First-principles data

When CaIr2BP [I4mm] is calculated with DFT-PBEsol, the lowest optical phonon frequency at Γ (imaginary shown as negative) is 115.4 1/cm, the phonon resistivity ρ_ph perpendicular to c at room temperature is 30.06 μΩ cm, the c-axis resistivity due to electron-phonon scattering at room temperature is 28.13 μΩ cm, the λ_e-ph is 0.495 and the electron MFP at room temperature is 6.181 nm.
When CaSc2Se4 [Fd-3m] is calculated with PBEsol, with the gap widened to HSE06's, the electronic dielectric constant with a scissor shift to the HSE06 band gap is 5.8 and the static relative permittivity ε_r with the bandgap opened to match HSE06 is 17.0.
We ran DFT-HSE06 on the (Mg_{Al}–H_{i}) defect complex in theta-Al2O3 [C2/m] and found that its metastable (-/0) charge transition level above the VBM is 6.08 eV, its metastable (-/0) charge transition level below the CBM is 0.49 eV, its metastable (2-/-) charge transition level above the VBM is 3.87 eV and its metastable (2-/-) charge transition level below the CBM is 2.70 eV.
We ran PET-OMat-S (machine-learned potential) on Zr8Si3Ge [P422] (remark: without LO-TO splitting) and found that its ω_max(Γ) is 330 1/cm.
When Rb3AsCl6 [P2_1/c] is calculated with r²SCAN + SOC, the spin-orbit-induced spin splitting in the valence band is 0.00 meV, the VB spin-splitting coefficient α is 0.00 eV Å, the spin splitting of the conduction band is 0.00 meV and the SOC-induced spin-splitting parameter α (conduction band) is 0.00 eV Å.
When Sr2Ir3AgGa4 [P-4m2] is calculated with DFT-r2SCAN, the elastic constant C11 is 148 GPa, the elastic constant C12 is 69.1 GPa, the elastic constant C13 is 102 GPa, the elastic constant C33 is 151 GPa, the elastic constant C44 is 38.3 GPa and the elastic constant C66 is 17.1 GPa.
When CuAuIn2Te4 [I-4] is calculated with r²SCAN+rVV10, the centroid of the Cu-projected phonon DOS is 123 1/cm, the centroid of the Au-projected phonon DOS is 53 1/cm, the centroid of the In-projected phonon DOS is 114 1/cm and the centroid of the Te-projected phonon DOS is 115 1/cm.
We ran DFT-r2SCAN on LiPbBrF2 [Cmcm] and found that its formation energy per atom is -2.33 eV/atom.
When TaMo3Ga2C2 [P3m1] is calculated with DFT-r2SCAN, the elastic constant C11 is 312 GPa, the elastic constant C12 is 100 GPa, the elastic constant C13 is 178 GPa, the elastic constant C33 is 298 GPa, the elastic constant C44 is 146 GPa and the elastic constant C14 is -3.8 GPa.
We ran r²SCAN with HSE06 band edges on Se_{i} in Cu3VSe4 [P-43m] and found that its zero-phonon line (ZPL) for hole capture at q = -1 is 1.13 eV, its d_FC (hole capture, initial charge state -1) is 0.08 eV, its luminescence peak if a centre of charge -1 captures a hole radiatively is 1.06 eV and its spectral width of the emission at room temperature (h⁺ capture, initial q = -1) is 0.15 eV.
When PtPd6Cu [Fm-3m] is calculated with SevenNet-l3i5 (machine-learned potential), the Voigt–Reuss–Hill shear modulus is 53.26 GPa, the E_VRH is 144.5 GPa, the c11 is 203.8 GPa, the c12 is 150.4 GPa, the c44 is 84.27 GPa and the Hill-averaged Poisson ratio is 0.357.
When SrCa(CO3)2 [Pmc2_1] is calculated with r²SCAN+rVV10, the average volume per atom is 11.8 A^3/atom. In the lab, it shows a volume of 12.24 Å³/atom (diffraction).